Computed values

According to r2SCAN+rVV10, tetragonal SrNbNO$_2$ (I4cm) (ε = +1% along [110], all other strain components zero) has a computed E$_g$ of 1.6 eV. Measurements on unstrained SrNbNO2 (perovskite) find an optical gap of 1.8 eV (powder, approximate value).
At the HSE level, the (100) face of tetragonal Zr-Pd-Ag compound ZrPd$_5$Ag$_2$ (I4/mmm) (d$_{slab}$ = 4.0 Å) shows a computed E$_g$ of 0.0 eV.
At the r²SCAN level, tetragonal Sc-Pd-Zn compound Sc$_3$Pd$_{12}$Zn (P4/mmm) shows a computed E$_g$ of 0.0 eV.
At the GW (G0W0@r2SCAN) level, orthorhombic gallium telluride (Ga$_2$Te$_5$) (Cmc2$_1$) (ε = +1.6% along [100], all other strain components zero) shows a computed E$_g$ of 1.3 eV. In the lab, Ga2Te5 (I4/m) shows a smallest direct gap of 1.36 eV (film, optical absorption corrected for scattering).